{"formula": "ordered GaSb0.125As0.875", "sg": "F-43m", "xc": "DFT (r2SCAN)", "frequency of the highest phonon mode [cm^-1]": 278, "ω_LO,max at Γ [cm^-1]": 278, "centroid of the phonon DOS [cm^-1]": 176, "Θ_D from the first moment of the phonon DOS [K]": 338, "width of the largest phonon bandgap [cm^-1]": 0, "vibrational zero-point energy [meV per atom]": 32.7}
{"formula": "Ir4RuNi", "sg": "Pmmm", "case": "Ir-193 Moessbauer spectrometry", "xc": "DFT (r2SCAN)", "average isomer shift relative to Ir metal [mm/s]": 0.51}
{"formula": "GaZr3C", "sg": "Cmcm", "xc": "DFT (r2SCAN)", "electrical resistivity along the a axis at 300 K [uOhm cm]": 22, "b-axis resistivity at 300 K [uOhm cm]": 81, "resistivity parallel to c at 300 K [uOhm cm]": 69}
{"formula": "Chevrel-phase YMo6S8", "sg": "R-3", "xc": "DFT (r2SCAN)", "single-crystal elastic constant C15 [GPa]": 4.3}
{"formula": "film of palmierite-type Sr3V2O8 (0001) on trigonal CaMg2N2 (0001)", "xc": "r2SCAN+rVV10 with HSE06 band edges", "valence band offset ΔE_v (positive if lower in CaMg2N2) [eV]": -3.60, "conduction band offset ΔE_c (positive if lower in CaMg2N2) [eV]": -1.67}
{"formula": "CaB4O6F2", "sg": "P-1", "xc": "r2SCAN+rVV10", "E_form [eV/atom]": -2.97}
{"formula": "Zr3PdSi3", "sg": "C2/m", "xc": "DFT (PBEsol)", "mean density of states in a window of roughly ±0.4 eV centred on E_F [states/eV per atom]": 0.451}
{"formula": "Ba6SrZr(BO3)6", "sg": "R-3", "case": "La on Sr's site", "xc": "r2SCAN with HSE06 band edges", "remark": "further charges may be stable", "(+1/0) charge transition level above the VBM [eV]": 4.46, "donor ionization energy (+1/0) [eV]": 1.42}
{"formula": "Cu4NiCo2", "sg": "P1", "xc": "PBEsol+DMFT", "maximum long-time d-shell magnetic moment in the paramagnetic phase [Bohr magnetons]": 1.138, "max. instantaneous d moment [Bohr magnetons]": 1.672, "quasiparticle mass renormalisation": 2.958}
{"formula": "TmPS", "sg": "Pnma", "xc": "DFT (r2SCAN)", "remark": "4f levels left out", "E_hull [meV per atom]": 0.0, "mass per unit volume [g/cm³]": 6.74}
{"formula": "NiMnTeO6", "sg": "P42nm", "xc": "r2SCAN+U and HSE06", "maximum thickness-shear-mode (TSM) coupling coefficient k² [%]": 0.0, "maximum effective transverse piezoelectric coefficient e_31,f [C/m2]": 0.15, "highest figure of merit for piezoelectric energy harvesting [GPa]": 0.19}
{"formula": "NbLa2O5", "sg": "Pnma", "xc": "DFT (r2SCAN)", "number of 2p electrons per oxygen atom in filled states": 4.8, "oxygen 2p band centre (filled states only, Fermi level at zero) [eV]": -5.38}
{"formula": "K3B6O10Br", "sg": "R3m", "xc": "r2SCAN+rVV10", "V/N [Å3/atom]": 12.8, "expt.": "volume = 13.08 Å³/atom (293 K, diffraction)"}
{"formula": "BaMg3C4O12", "sg": "R32", "xc": "r2SCAN shifted to the HSE06 gap", "n(E ⊥ c) at 589 nm": 1.71, "n (E ∥ c, λ = 589 nm)": 1.55}
{"formula": "SrGe2", "sg": "P-3m1", "xc": "r2SCAN + spin-orbit coupling", "remark": "The undoped crystal's own electrons and holes change the coefficient by 10 μV/K or more up to 10²⁰ per cm³ at 300 K, up to 10²⁰ at 600 K and up to 10²⁰ at 900 K, and the second set's often at heavier doping and lower temperature too. Those values, of which some even have their sign reversed, hang on the overlap, and on giving electrons and holes the same relaxation time. r2SCAN can close a real gap. HSE06 gives these bands no gap", "intrinsic σ/τ along the a axis at 300 K [×10¹⁸ per Ω m s]": 66, "intrinsic σ/τ along the a axis at 600 K [×10¹⁸ per Ω m s]": 70, "intrinsic σ/τ along the a axis at 900 K [×10¹⁸ per Ω m s]": 77, "c-axis electrical conductivity per relaxation time σ/τ of the undoped material at 300 K [×10¹⁸ per Ω m s]": 22, "c-axis electrical conductivity per relaxation time σ/τ of the undoped material at 600 K [×10¹⁸ per Ω m s]": 24, "c-axis electrical conductivity per relaxation time σ/τ of the undoped material at 900 K [×10¹⁸ per Ω m s]": 28}
{"formula": "Mo2BC", "sg": "Cmcm", "xc": "DFT (r2SCAN)", "V_zz(B) [×10²¹ V/m²]": -0.32, "EFG asymmetry parameter η at the B site": 0.74, "B quadrupolar coupling constant C_Q (absolute value) [MHz]": 0.316, "max. NQR freq. (B) [MHz]": 0.172, "V_zz(C) [×10²¹ V/m²]": -0.19, "EFG asymmetry parameter η at the C site": 0.11}